Within PET-MAD-S 1.6 (machine-learned potential), cubic lithium bismuthide is found to have a volume per atom of 18.7 Å3/atom.
lead thorium oxide (Pb₂Th₅O₁₂) (space group C2/m) was studied in GGA-PBEsol, where its volume per atom equals 16.1 Å3/atom.
Li3P2 (space group Immm) was studied in GGA-PBEsol, where its volume per atom equals 14.8 Å3/atom.
Within rev-vdW-DF2, lithium copper phosphide (LiCu₂P₂) (space group I4/mmm) is found to have a volume per atom of 14.3 Å3/atom. As measured, LiCu2P2 (I4/mmm) has a volume of 14.43 Å³/atom (diffraction).
Within GGA-PBEsol, ZrCu₂Zn intermetallic (space group Fm-3m) is found to have a volume per atom of 14.3 Å3/atom. When it is measured, the volume is 14.75 Å³/atom (diffraction).
Within r2SCAN meta-GGA, uranium trioxide (UO₃) (space group Pm-3m) is found to have a volume per atom of 17.7 Å3/atom. In the lab, it shows a volume of 17.82 Å³/atom (diffraction).
BaAuSF (space group P4/nmm) was studied in PET-OMAD-S (machine-learned potential), where its volume per atom equals 20.1 Å3/atom.
Sn₃GeO₈ (space group Immm) was studied in PBEsol+D3(BJ), where its volume per atom equals 11.7 Å3/atom.